First-principles data

CdS (Cmc21) / DFT-PBEsol / cell volume per atom 24.8 Å^3/atom; vs expt.: CdS (F-43m): volume 24.81 Å³/atom (diffraction)
LuNb2AlC2 (P63/mmc) / DFT (r2SCAN) / width of the hyperbolic energy window 0.06 eV / metric chroma (C*) 8 / CIE 1976 lightness (L*) 75 / color coordinate a* 2 / yellowness (b*) 7 / minimum plasma energy over polarizations 2.35 eV
tetragonal F1 Ho1 Se1 (P4/nmm), compare: structure / PBE against the same structure / PBE energy above the lower-lying structure in the trial's report 39 meV atom⁻¹
rhombohedral Cd2 Se1 Te1 (R3m) / DFT-PBEsol / calculated minimum direct band gap 0.147 eV
monoclinic Br2 Cl2 Mn1 Ni1 (C2/m), 2D form, 1 layer / rVV10 / largest local magnetic moment (spin contribution) 4.320 μB
Rb2MgTe4 (I-42d) / r2SCAN+rVV10 / ρ 3.96 g/cm^3 / energy above the convex hull of competing phases 69 meV atom⁻¹ / cohesive energy (E_coh) 2.79 eV per atom
trigonal Mg5 Sb4 Sr1 (P3̄m1) / r2SCAN+rVV10 / maximum eigenvalue of the hole effective-mass tensor 0.92 m_0 / vertical energy spacing from the valence band edge to the next band below 0.23 eV / minimum energy separation to the next conduction band for states near the CBM 0.28 eV / smallest separation ΔE_min to the next band for near-edge hole states 0.14 eV / limited conduction-band density-of-states mass 1.40 m_0
tetragonal Ag1 F6 Fe1 Ni1 (P4₂/mmc) / r2SCAN+U / ρ 4.65 g/cm^3
orthorhombic I3 Pb1 Tl1 (Cmcm) / r2SCAN+rVV10 / ρ 6.48 g/cm^3 / energy above the convex hull of competing phases -1 meV atom⁻¹ / cohesive energy (E_coh) 2.70 eV per atom; vs expt.: density 6.6 g/cm³ (measured density)
monoclinic S5 Se1 W3 (Cm), 2D form, 2 layers / PBE+D3(BJ) / cleavage energy 0.58 J m⁻²
rhombohedral Al1 O3 Sc1 (R3̄) / hybrid DFT (HSE06) / calculated lowest direct bandgap 6.47 eV
⅔ H + ⅓ CH3 on diamond (111) at +3% strain / r2SCAN / ionisation energy 3.29 eV / χ -0.903 eV